Compound & Space group & Case & Functional & Result & measured \\
\hline
Tl$_4$AgPu$_3$S$_8$ & R$\bar{3}$m, #166 & - & r2SCAN+rVV10 & average Bader charge of Tl 0.60 e; average Bader charge of Ag 0.51 e; average Bader charge of Pu 1.90 e; average Bader charge of S -1.08 e & - \\
half-Heusler LuPtBi & - & - & HSE & Debye temperature θ$_D$ 223 K & Debye temperature = 190 K (cubic half-Heusler, calorimetric, specific heat) \\
Be$_2$Am$_2$SiO$_7$ & P$\bar{4}$2$_1$m, #113 & - & r²SCAN & distance between the nearest beryllium and oxygen atoms 1.56 angstrom; distance between the nearest silicon and oxygen atoms 1.64 angstrom; distance between the nearest americium and oxygen atoms 2.33 angstrom & - \\
cascandite (CaScSi$_3$O$_8$(OH)) & - & - & r²SCAN & single-crystal elastic constant C11 195 GPa; single-crystal elastic constant C12 42.9 GPa; single-crystal elastic constant C13 35.7 GPa; single-crystal elastic constant C22 237 GPa; single-crystal elastic constant C23 48.5 GPa; single-crystal elastic constant C33 138 GPa & - \\
BaCaAs$_2$O$_7$ & P$\bar{1}$, #2 & - & r²SCAN & single-crystal elastic constant C44 21.9 GPa; single-crystal elastic constant C55 26.9 GPa; single-crystal elastic constant C66 11.5 GPa; single-crystal elastic constant C14 0.8 GPa; single-crystal elastic constant C15 -0.7 GPa; single-crystal elastic constant C16 1.1 GPa & - \\
Tl$_2$PuTa$_3$O$_{12}$ & R$\bar{3}$m, #166 & - & r²SCAN & net spin moment 0.00 Bohr magnetons per atom & - \\
La$_4$PdCu & P4/mcc, #124 & - & r²SCAN & single-crystal elastic constant C11 64.3 GPa; single-crystal elastic constant C12 47.0 GPa; single-crystal elastic constant C13 30.6 GPa; single-crystal elastic constant C33 53.3 GPa; single-crystal elastic constant C44 7.5 GPa; single-crystal elastic constant C66 14.4 GPa & - \\
Ag3O & P-31m & - & r²SCAN & temperature derivative of thermal pressure in the a direction at 300 K 5.2 MPa/K; thermal pressure coefficient along the b axis at 300 K 5.2 MPa/K; thermal pressure coefficient along the c axis at 300 K 5.1 MPa/K & - \\
ThOS & P4/nmm, #129 & 300 K & r²SCAN & phonon frequency at 50% of cumulative κ$_{lat}$ (grain size 100 nm) 96 cm⁻¹; phonon frequency at 90% of cumulative κ$_{lat}$ (grain size 100 nm) 361 cm⁻¹ & - \\
ZnTiN2 & P63/mmc & - & r²SCAN & atomic volume 9.8 Å3/atom & - \\
InAu$_2$AsS$_4$ & P1, #1 & P = 2 GPa & r²SCAN & lowest optical phonon frequency at Γ (imaginary shown as negative) 43.63 cm⁻¹; relative permittivity ε$_r$ (electronic contribution, averaged over directions) 9.200; orientationally averaged refractive index in the long-wavelength limit 3.033 & - \\
SrPd2Al & Pmmn & (100) surface, 8.6 Å film & DFT-LDA & work function Φ 3.76 eV & - \\
La2ZnGa10 & I4/mmm & - & r²SCAN & K$_0$ 73 GPa & - \\
CdSn$_2$As$_2$ & R$\bar{3}$m, #166 & - & r2SCAN+rVV10 & second-largest principal plasma energy ħω_p as a fraction of the largest 1; solar absorptivity of a planar surface 40 %; daylight transmittance at a film thickness of 10 nm 11 %; −Re(ε)/Im(ε) at a wavelength of 633 nm 0.00; R(633 nm) 57 %; reflectance contrast between polarisations at 633 nm 0 points & - \\
Zn$_3$Sn$_3$Se$_4$Te$_2$ & C2/m, #12 & - & r²SCAN & average distance from the Zn site to its 6 nearest neighbors 2.939 angstrom & - \\
ScPdPt$_6$ & P4/mmm, #123 & - & r²SCAN & R(450 nm) 64 %; R(550 nm) 63 %; R(633 nm) 62 %; R(650 nm) 63 % & - \\